Task: estimate the r2SCAN+rVV10 result for ThTiF8 in Amm2.
Answer: average volume per atom 16 Å3/atom

Task: estimate the PBE result for La1 Pb1 Pd1 in No. 189.
Answer: formation enthalpy -0.8 eV atom⁻¹

Task: estimate the PBE result for LiNbO3 in P63.
Answer: calculated E_gap 3.1 eV
In experiments on LiNbO3 (trigonal, R3c), the band gap is 4.2 eV (single crystal).

Q: What does PBEsol give for hexagonal LiO in P63/mmc?
A: The unit-cell edge length a is 3.123 angstrom, the unit-cell edge length c is 7.568 angstrom, the density is 2.383 g/cc and the average nearest-neighbour interatomic distance is 1.787 angstrom.
Experimentally, it has a = 3.164, c = 7.724 Å (diffraction) and a density of 2.31 g/cm³ (hexagonal, 298 K).

Q: What does r2SCAN+rVV10 give for Nb1 Se4 Tl3 in No. 217?
A: The formation enthalpy is -0.7 eV atom⁻¹.

Task: estimate the r2SCAN result for MgAuScS3 in P3m1.
Answer: average volume per atom 23 Å3/atom

Q: What does RPBE give for a (001)-oriented Cu2 Gd1 Sn2 surface in No. 129?
A: The DFT-RPBE energy of side-by-side CH4 dissociation products is 1.23 eV.

Task: estimate the an optimally tuned hybrid (PBE-based) result for Ge3 Na1 P3 in No. 26.
Answer: tuned short-range Hartree–Fock exchange fraction 22.6 % and spatial spread of the Wannier orbital on which the hybrid functional is tuned 5.37 Å²

Task: estimate the HSE06 result for O4 S2 Th3 in No. 139.
Answer: calculated minimum direct band gap 2.52 eV

Task: estimate the r2SCAN+rVV10 with independent particles and HSE06's gap, where absorption reaches 1 per μm result for Cs1 K4 Li1 Sb2 in No. 194.
Answer: photon energy at which the absorption coefficient reaches 1 μm⁻¹ 1.41 eV

Q: What does vdW-DF-cx give for Sr2NH in R-3m (+2.4% uniaxial strain along [11-20])?
A: The E_strained − E_unstrained is 3.381 meV per atom and the axial stress under uniaxial loading (tensile positive) is 2.289 GPa.

Task: estimate the PET-OMat-S (machine-learned potential) result for Al6 N8 Si1 Zn1 in No. 6.
Answer: compression modulus 189 GPa

Q: What does PBEsol give for α-TiAu?
A: The density is 12.38 g/cc, the average nearest-neighbour interatomic distance is 2.702 angstrom, the unit-cell edge length a is 3.305 angstrom, the unit-cell edge length c is 6.014 angstrom and the average Au-site bond length (9 nearest neighbors) is 2.810 angstrom.
In the lab, it shows a = 3.335, c = 6.028 Å.

Q: What does PBE give for Fe1 Mn2 O3 in No. 10 (-1.5% equibiaxial strain in (001))?
A: The calculated E_gap is 0.0 eV.

Task: estimate the r2SCAN with spin-orbit coupling, self-consistent result for Fe1 Ir3 in No. 25.
Answer: K (self-consistent r2SCAN+SOC) 4.58 MJ/m³ and self-consistent r2SCAN magnetic anisotropy energy per magnetic atom 1.577 meV

Q: What does r2SCAN+rVV10 give for Cl3 Mg1 Tl1 in No. 62?
A: The formation enthalpy is -1.8 eV atom⁻¹.

Task: estimate the r2SCAN result for Ag2 S4 Sc1 V1 in No. 51.
Answer: density 4.27 g/cc, decomposition energy (negative if stable) 32 meV per atom and cohesive energy (E_coh) 4.37 eV atom⁻¹

Q: What does r2SCAN give for TbO(OH) in P-421m?
A: The average volume per atom is 11 Å3/atom.

Q: What does r2SCAN+D4 give for Br1 I1 N2 O6 in No. 1?
A: The formation enthalpy is -0.1 eV atom⁻¹.

Q: What does PET-OMAD give for Nb6 Sb1 Sn1 in No. 200?
A: The isochore slope dP/dT at 300 K computed with a machine-learned force field is 4.05 MPa/K.

Q: What does PBEsol+DMFT at 600 K give for Al1 Cr1 O3 in No. 161 (double counting: following, kelvin: 600)?
A: The DMFT magnetic-ion character of the band-edge states (lesser of the two edge values, 0 if there is no gap or a broad band defines it) is 85 % and the site-averaged persistent magnetic moment μ_Cr in DMFT is 2.9 Bohr magnetons.

Task: estimate the PBEsol0 result for Ca1 In2 O8 Si2 in No. 165.
Answer: calculated Eg^dir 5.121 eV

Task: estimate the PBEsol on HSE06 bands with spin–orbit coupling result for Mg1 O2 Zn1 in No. 187 (ε_[1-100] = -2%, uniaxial).
Answer: mean mobility of electrons over crystal directions at 300 K 207.1 cm² V⁻¹ s⁻¹, electron mobility along the stress direction at 300 K 215.8 cm² V⁻¹ s⁻¹ and average electron mobility perpendicular to the stress at 300 K 202.8 cm² V⁻¹ s⁻¹

Q: What does GW (G0W0 from PBEsol) give for cubic BAs in No. 216 ((001)-plane biaxial strain: +2.25%, cell clamped out of plane)?
A: The calculated E_gap is 1.5 eV.
Experiment gives unstrained BAs (zincblende, F-43m) a band gap of 1.82 eV.